DFT results

Compound & Symmetry & System & Method & Remark & Maximum zone-center phonon frequency (no LO-TO splitting) [cm-1] & measured \\
\hline
Zn$_2$PH & P$\bar{6}$m2 & - & SevenNet-l3i5 (machine-learned potential) & without LO-TO splitting & 325 & - \\
B1 KBr & - & at a pressure of 3 GPa & PBE & without LO-TO splitting & 142 & KBr (Fm-3m): highest zone-centre phonon = 115 cm⁻¹ (film, far-infrared transmission) \\
Zn$_2$PbS$_2$Se & I$\bar{4}$m2 & - & PBEsol & without LO-TO splitting & 288 & - \\
HfTa3Al2C2 & P3m1 & - & r2SCAN & without LO-TO splitting & 654 & - \\